Computed values

Formula & Symmetry & Case & Theory & Result & measured \\
\hline
Pd₂Ag₃Au & Cmmm, no. 65 & - & r2SCAN & unscreened plasma energy of free electrons 6.27 eV; least unscreened plasma energy over polarisations 5.50 eV; plasmonic quality −ε1/ε2 at 633 nm 0.44; sunlight absorbed by an opaque piece 34 %; daylight through a 10 nm film 32 %; width of hyperbolic range 0.00 eV & - \\
ZrCoAl₅ & P4/mmm, no. 123 & - & r2SCAN & mean Bader charge (Zr) 0.95 e; mean Bader charge (Co) -4.11 e; mean Bader charge (Al) 0.63 e & - \\
NaSi₂N₃ & Cmc2₁, no. 36 & - & HSE06 & calculated least direct gap 5.83 eV; calculated band gap with spin-orbit coupling 5.76 eV & - \\
TaMn₄Ru & F4̄3m, no. 216 & (111) plane strained biaxially by +2% & PBEsol & lowest optical phonon at the zone centre (negative if imaginary) 93.16 cm⁻¹ & - \\
hcp Co & P6₃/mmc, no. 194 & -1% strain applied along the [11̄00] axis & PBEsol & volume 10.3 Å³/atom & unstrained Co (P63/mmc): volume 11.08 Å³/atom (diffraction) \\
V₇W₂Ge & Cmmm, no. 65 & - & r2SCAN & density 9.53 g/cm³; cohesive energy 5.39 eV/atom; states at Fermi level 0.842 per eV per atom & - \\
Mg₂Au(100) surface & Pnma, no. 62 & Mg termination above Mg and Au & r2SCAN & outer atoms move out from slab middle (Mg) -0.28 Å & - \\
Rb₂Na₃InO₄ & Pnnm, no. 58 & - & r2SCAN & electron density of states mass 0.37 m_e; effective density of conduction states at 300 K 5.7e+18 per cm³; distance to the next conduction band 1.59 eV; hole mass 6.0 m_e; hole density of states mass 13 m_e; effective density of valence states at 300 K 1.1e+21 per cm³ & - \\
K2NiF4-type Ca₂SiO₄ & - & CB electrons & HSE06 + spin-orbit coupling & highest power factor over relaxation time (300 K) 3.2 ×10¹⁰ W/(m K² s); highest power factor over relaxation time (600 K) 8.9 ×10¹⁰ W/(m K² s); highest power factor over relaxation time (900 K) 16 ×10¹⁰ W/(m K² s) & - \\
HfRhPb & Pnma, no. 62 & - & PBEsol & density of states within about 0.4 eV of the Fermi level 0.554 states/eV per atom; shear modulus (Hill average) 40.18 GPa; Young's modulus (Hill average) 107.9 GPa; Poisson's ratio (Hill average) 0.343; longitudinal speed of sound in a polycrystal 3.497 km/s; transverse speed of sound in a polycrystal 1.710 km/s & - \\
MnVO₃-I & - & absolute temperature 300 K & r²SCAN+U & frequency below which heat is carried (50%) 79 cm-1; frequency below which heat is carried (90%) 223 cm-1 & - \\
RbLaTe₄ & P4/nbm, no. 125 & - & r²SCAN + spin-orbit coupling & valence spin splitting 0.00 meV; valence spin splitting coefficient α 0.00 eV Å; conduction spin splitting 0.00 meV; conduction spin splitting coefficient α 0.00 eV Å & - \\
Cu₂AuF₈ & C2/m, no. 12 & - & r²SCAN+U+rVV10 & formation energy -1.36 eV/atom & - \\
Zr₂CoGe & P2₁/m, no. 11 & - & r2SCAN & elastic constant (C44) 92.5 GPa; elastic constant (C55) 61.4 GPa; elastic constant (C66) 90.5 GPa; elastic constant (C15) 4.3 GPa; elastic constant (C25) -11.8 GPa; elastic constant (C35) 18.8 GPa & - \\
TaRhSn & F-43m & at 600 K & r2SCAN & frequency below which heat is carried in 100 nm grains (50%) 89 cm-1; frequency below which heat is carried in 100 nm grains (90%) 158 cm-1 & - \\
RbSrCl₂Br(100) surface & P4/mbm, no. 127 & 7.6 Å thin film & HSE06 & calculated smallest direct gap 5.837 eV & - \\
CaNiZnAl₂ & I4mm, no. 107 & - & PET-OMat-S (machine-learned potential) & bulk modulus 70 GPa & - \\
Ti₅S₈ & Cm, no. 8 & - & r²SCAN+rVV10 & states at the Fermi level per eV per atom of its element (Ti 3d) 0.98; states at the Fermi level per eV per atom of its element (S 3p) 0.11 & - \\
perovskite LaLuO₃ & - & -1% strain applied along the [100] axis & r2SCAN & longest distance from O to its first shell of neighbours 2.525 Å; mean transverse strain 0.319 % & - \\
Ca₂AgZn₃ & Cm, no. 8 & - & r2SCAN & electrons per atom (filled shells, Ag 4d) 9.9; band centre from the Fermi level (filled shells, Ag 4d) -5.13 eV; electrons per atom (filled shells, Zn 3d) 10; band centre from the Fermi level (filled shells, Zn 3d) -7.35 eV & - \\
Ba3SrIr2O9 & C2/c & (110) surface, ending in half a plane of Ba2Sr2 over O & r2SCAN & tensile surface stress averaged over directions 1.1 N/m & - \\
ilmenite-type MgSnO₃ & - & - & WC & volume 11.6 Å³/atom & - \\
TbWO₄Br & P1̄, no. 2 & - & r2SCAN & bulk modulus 47 GPa & - \\
GaAs & - & - & r²SCANh & calculated band gap 1.40 eV & band gap 1.43 eV (bulk) \\
Tm₂AlSi₂ & Immm, no. 71 & - & r2SCAN & shear modulus 66.0 GPa; Young's modulus 162 GPa; Poisson ratio 0.23; density 7.20 g/cm³; hydrostatic bulk modulus 97.8 GPa; universal anisotropy index 0.33 & - \\
La2Ir2Au & Immm & - & r2SCAN & reflectance (450 nm) 47 %; reflectance (550 nm) 46 %; reflectance (633 nm) 46 %; reflectance (650 nm) 48 % & - \\
BaSc(BO₃)₂ & C2/c, no. 15 & - & r²SCAN shifted to the HSE06 gap & refractive index at 589 nm (at 49° from a) 1.01; refractive index at 589 nm (along b) 1.14; refractive index at 589 nm (at 31° from c) 1.64 & - \\
SbNSe & P2₁/c, no. 14 & - & r²SCAN+rVV10 & electron mass within layers 0.51 m_e; electron density of states mass 1.6 m_e; effective density of conduction states at 300 K 4.9e+19 per cm³; distance to the next conduction band 0.13 eV; hole mass 0.54 m_e; hole mass within layers 0.36 m_e & - \\
CaTaO2N & Pmc21 & (100) surface, ending in N over Ta, from the bulk band edges & r2SCAN & surface ionization energy 5.66 eV & - \\
FeBrO2 & P2/c & - & r²SCAN+U & volume 13.3 Å³/atom & - \\
ZnGa₃As₄ & I4̄2m, no. 121 & - & r2SCAN & formation energy -0.34 eV/atom & - \\
Hg₂SiSe₄ & I4̄, no. 82 & - & r²SCAN+rVV10 & mean Bader charge (Hg) 0.42 e; mean Bader charge (Si) 2.17 e; mean Bader charge (Se) -0.75 e & - \\